[DFT-r2SCAN] BaNi2Cu3 (space group Cmcm, no. 63): real part of the relative permittivity at 633 nm = -3.3, imaginary permittivity ε″ at 633 nm = 17
[DFT-r2SCAN] Co5Pt (space group P4/mmm): volume per atom = 12 A^3/atom
[DFT-r2SCAN] MgZn6Se5Te2 (space group R3m, no. 160), under biaxial strain of +1.6% in the (0001) plane: volume per atom = 25 A^3/atom
[r2SCAN+rVV10] Mg2HgZnSe4 (space group I-42m), (001) surface: E_surf = 0.7 J/m²
[DFT-r2SCAN] La10S19 (space group P42/n, no. 86): electron band mass = 0.47 m0
[r2SCAN+rVV10 with HSE06 band edges] zinc-blende BeTe(110)/triclinic Ca2V2O7(001) heterojunction: valence-band edge of the film above that of the substrate = 3.63 eV, conduction-band edge of the film above that of the substrate = 1.51 eV
[HSE06+D3(BJ)] AtBr3 (space group Cmc21, no. 36) (remark: doubtful: it relaxed to a cell whose proportions differ from the given one's by over 8%): volume per atom = 35 A^3/atom
[DFT-r2SCAN] MgCuAs2 (space group Fmmm, no. 69): plasma frequency = 4.30 eV, v_F,rms = 5.82 ×10⁵ m/s, figure of merit ρ_0λ = 18.3 ×10⁻¹⁶ Ω m², smallest principal plasma frequency = 2.48 eV, ħω_p (max) = 5.50 eV, best-axis ρλ = 13.4 ×10⁻¹⁶ Ω m²
[DFT-r2SCAN] DyCuBi2 (space group P4/nmm): formation energy from the elements = -0.5 eV/atom
[DFT-r2SCAN] Y2CO (space group C2/c): resistivity–mean free path product along the worst axis = 332 ×10⁻¹⁶ Ω m²
[DFT-r2SCAN] scheelite-type CaMoO4 (space group I41/a), +2% uniaxial strain along [001], other dimensions held (remark: without LO-TO splitting): highest phonon wavenumber at q = 0 (without LO–TO splitting) = 891 1/cm [expt.: unstrained CaMoO4 (I41/a): highest zone-centre phonon = 879 cm⁻¹ (spontaneous Raman)]
[DFT-r2SCAN] Sr3Fe2MoO9 (space group C2/m, no. 12): total magnetic moment per atom = 0.0 μB/atom
[DFT-r2SCAN] KNaTeO3·3H2O (space group P31c): rate of change of the band gap with pressure = 28.0 meV/GPa, calculated derivative of the band gap with respect to ln V = -0.80 eV, calculated hydrostatic deformation potential of the lowest direct gap (dE/d ln V) = -0.88 eV, B = 28.6 GPa
[a dielectric-dependent hybrid + SOC] β-Al0.25In0.25Ga1.5O3/β-Al0.5Ga1.5O3 on β-Ga2O3(010) (remark: this method failed a lab check: barrier for holes): valence-band edge of the first layer above that of the second layer = -0.045 eV
[DD-PBE0] K2Ge2F4ICl (space group Pm, no. 6): calculated band gap = 5.5 eV
[DFT-r2SCAN] Ni2AgSn (space group Cmcm, no. 63): electron-phonon coupling parameter = 0.327, electron mean free path at 300 K = 8.150 nm
[r2SCAN+rVV10] TiF4 (space group P21/c, no. 14): volume per atom = 12 A^3/atom
[DFT-r2SCAN] CaYMgAg (space group P4mm, no. 99): calculated band gap = 0.0 eV
[r2SCAN+rVV10] Rb5HfS4 (space group Pmmn, no. 59): main component V_zz of the EFG tensor at Hf = 2.86 ×10²¹ V/m², quadrupole asymmetry parameter for hafnium = 0.66, magnitude of e²qQ/h at the Hf site = 233 MHz, highest NQR transition frequency for Hf = 47.5 MHz
[DFT-r2SCAN] YMgAl3 (space group Cmcm, no. 63): Y 4d PDOS per atom integrated over occupied states = 2.4, yttrium 4d band centre (filled states only, Fermi level at zero) = -2.19 eV, Al 3p PDOS per atom integrated over occupied states = 2.4, aluminum 3p band centre (filled states only, Fermi level at zero) = -2.92 eV
[DFT-PBEsol] Ba2Mg2Sb2O (space group P63/mmc, no. 194), neutral V_{Sb}, 42-atom supercell: calculated HOMO-LUMO energy gap ΔE_HL = 0.000 eV
[DFT-r2SCAN] BaSrMgLaTe4 (space group P2/m, no. 10): incompressibility = 41 GPa
[DFT-HSE06] scheelite-type LaAsO4: κ_L along the highest-κ_L direction (BTE, HSE06, 300 K) = 6.48 W/mK
[HSE06 + SOC] SnS (space group Cmcm, no. 63), electrons as charge carriers: Seebeck coefficient S at T = 900 K and doping concentration 1e+18 cm⁻³ = -602 μV/K, Seebeck coefficient S at T = 900 K and doping concentration 1e+19 cm⁻³ = -405 μV/K, Seebeck coefficient S at T = 900 K and doping concentration 1e+20 cm⁻³ = -216 μV/K, Seebeck coefficient S at T = 900 K and doping concentration 1e+21 cm⁻³ = -91 μV/K